First-principles data

Mo₄SrBa₃O₁₆ (P1)
functional: r2SCAN meta-GGA
electron Frohlich coupling: 6.44
hole Frohlich coupling: 7.94
mean longitudinal polar phonon: 41 meV

AuRhNi₂ (P4/mmm)
functional: r2SCAN meta-GGA
nearest neighbours (Ni–Rh): 2.56 Å
nearest neighbours (Ni–Au): 2.71 Å

ZnCdSSe (Pmn2₁), (100) surface plane, 8.1 Å film
functional: HISS
computed band gap: 3.33 eV
experiment: Cd0.5Zn0.5S0.5Se0.5 (wurtzite, P63mc): band gap = 2.45 eV (film, 300 K, optical transmission)

Mg₄BrClI₆ (Cm)
functional: DFT-LDA
hole mass (harmonic mean over directions): 0.596 m_e
energy of mixing from Mg2BrI3 and Mg2ClI3 in the Pm structure: -0.016 meV/atom